Simulation summary

K4AuCuAsP [Cm], at 3 GPa by N12 → volume 25 Å³ per atom
monoclinic TlS2IO8 [No. 12] by r2SCAN shifted to the HSE06 gap → onset of direct absorption at 1 per μm 4.22 eV, calculated onset above band gap 0.23 eV, onset of direct absorption at 10 per μm 4.38 eV, direct absorption at 589 nm 0.00 per μm, efficiency of an ideal solar cell 0.5 μm thick by direct absorption 0.0 %
monoclinic Tl3NpSe4 [No. 15] by r2SCAN+rVV10 → formation energy -0.9 eV per atom
monoclinic Cr2ZrS4 [No. 12] by DFT (r2SCAN) → volume 19 Å³ per atom
triclinic Zn2V4O9 [No. 2] by r2SCAN+U → gap slope with pressure 1.3 meV/GPa, calculated gap slope with log volume -0.26 eV, calculated least direct gap slope with log volume -1.04 eV, log moment slope with log volume 0.25, hydrostatic bulk modulus 202 GPa
tetragonal Cu2BeSnTe4 [No. 82] by r2SCAN, of the electrons alone, at long wavelengths → birefringence 0.029, refractive index 3.630
monoclinic Ta4Nb2C5 [No. 12] by r2SCAN+DMFT at 600 K with a fixed double counting → magnetic ions' share of the states at the poorer edge of the gap by DMFT, taken as 0 if there is no gap or a wide band sets it 0.00 %
benitoite-type BaSi4O9, Ba self-interstitial (Ba_i), growth conditions giving the lowest defect formation energy by r2SCAN with HSE06 band edges (remark: further charges may be stable) → formation energy with Fermi level at valence band top (charge +2) -4.48 eV
monoclinic K4Os2O9 [No. 5] by DFT (r2SCAN) → cohesive energy with spin-orbit coupling 4.50 eV/atom
monoclinic AgPbBr2Cl [No. 6] by PET-MAD-S 1.6 (machine-learned potential) → volume 36 Å³ per atom
rhombohedral AlSi2P [No. 160] by hybrid DFT (HSE06) → volume 20 Å³ per atom
monoclinic C4H8N2O4 [No. 12], at 2 gigapascals by HSE06+D3 → lattice constant a 8.090 Å, lattice constant b 10.32 Å, density 1.592 g/cm³, mean distance to the nearest neighbour 1.123 Å, shortest distance from N to its first shell of neighbours 1.028 Å, longest distance from N to its first shell of neighbours 1.031 Å; vs experiment: C4H8N2O4 (C2/m): a = 8.205, b = 10.506, c = 4.146 Å (X-ray diffraction, on the paper's own axes)
orthorhombic Al5O6(BO3) [No. 36], temperature: 300 K by DFT (r2SCAN) → frequency below which heat is carried (50%) 88 cm-1, frequency below which heat is carried (90%) 273 cm-1
cubic ZrCoRuAl [No. 216] by DFT (r2SCAN) → energy above hull 22 meV/atom, cohesive energy 5.69 eV/atom, density 7.95 g/cm³
tetragonal HfMoNiSi2 [No. 119] by DFT (PBEsol) (remark: without LO-TO splitting) → highest zone-center phonon 514 cm⁻¹
Tl2HfI2Br4 [C2/m] by r2SCAN+rVV10 → electrons per atom (filled shells, Tl 6s) 2.0, band centre from the valence band top (filled shells, Tl 6s) -3.68 eV, electrons per atom (filled shells, Tl 6p) 0.8, electrons per atom (filled shells, Hf 5d) 2.5, electrons per atom (filled shells, I 5p) 5.2, band centre from the valence band top (filled shells, I 5p) -1.16 eV
orthorhombic ZrNb2Sn [No. 63] by DFT (r2SCAN) → colour CIELAB (L*) 79, colour CIELAB (a*) 0.00, colour CIELAB (b*) 2, colour CIELAB (C*) 2
hexagonal AcCuSn [No. 194] by DFT (r2SCAN) → formation energy -0.6 eV per atom
tetragonal Ni2B [No. 140] by DFT (r2SCAN) → phonon-limited resistivity at 300 K along the best direction in r2SCAN, with any correction for spin-orbit coupling 6.14 μΩ cm
monoclinic Rb3Ni2PaO6 [No. 12] by r2SCAN+U → gap slope with pressure -0.7 meV/GPa, calculated gap slope with log volume 0.07 eV, calculated least direct gap slope with log volume 0.28 eV, log moment slope with log volume -0.01, hydrostatic bulk modulus 94.6 GPa
tetragonal Ti2FeNiIr2Ga2 [No. 115] by DFT (r2SCAN) → calculated band gap 0.0 eV
monoclinic Pb(XeF2)3(AsF6)2 [No. 12] by r2SCAN+rVV10 shifted to the HSE06 gap → refractive index at long wavelengths 1.64, electronic permittivity 2.68, refractive index at 589 nm 1.67, birefringence at long wavelengths 0.111, birefringence at 589 nm 0.121, Abbe number 29
rhombohedral SrEuTe2 [No. 166] by r2SCAN+rVV10 → interband ε2 (3 eV) 3.6, interband ε2 (5 eV) 7.3
anatase HfO2 [No. 141], -1% [001] uniaxial strain by HSE06+BSE → binding energy of the lowest direct exciton 0.556 eV, energy of the lowest bright exciton 5.759 eV, refractive index at 589 nm with excitons 2.075; vs experiment: unstrained HfO2 (phase not stated): refractive index 1.95 (infrared)